Crystal, Space group, Case, Theory, Result, lab value
AlB2-type magnesium diboride, P6/mmm, uniaxial strain ∥ [11-20]: +3%, LDA, cell volume per atom 9 A^3/atom, unstrained MgB2 (P6/mmm): volume = 9.68 Å³/atom (diffraction)
CrP4 (chromium tetraphosphide), Cc, -, r2SCAN, E_form -0.3 eV/atom, -
Sc2CH2, P-3m1, under biaxial strain of +0.5% in the (0001) plane, PBEsol, lowest zone-centre optic mode frequency (negative when imaginary) 218.9 cm^-1, -
intermetallic NbZn2Ga, P4/mmm, -, r2SCAN, cell volume per atom 15 A^3/atom, -
intermetallic Fe2Rh5Ir, I4/mmm, -, r2SCAN, average net Bader charge per Fe atom 0.81 e; average net Bader charge per Rh atom -0.23 e; average net Bader charge per Ir atom -0.49 e, -
β-germanium disulphide, -, valence-band holes, r2SCAN + spin-orbit coupling, thermoelectric power at 900 K and a carrier density of 1e+18 cm⁻³ 759 uV/K; thermoelectric power at 900 K and a carrier density of 1e+19 cm⁻³ 560 uV/K; thermoelectric power at 900 K and a carrier density of 1e+20 cm⁻³ 362 uV/K; thermoelectric power at 900 K and a carrier density of 1e+21 cm⁻³ 164 uV/K, -
Ba3Au2Ge2, Immm, -, r2SCAN, σ_abs/V for a small spherical nanoparticle in water at λ = 400–700 nm 18 μm²/μm³; σ_abs/V for a small spherical nanoparticle in water at λ = 700–1350 nm 9.0 μm²/μm³, -
Mn2Pd9Sb, P4/mmm, -, r2SCAN, calculated energy band gap 0.0 eV, -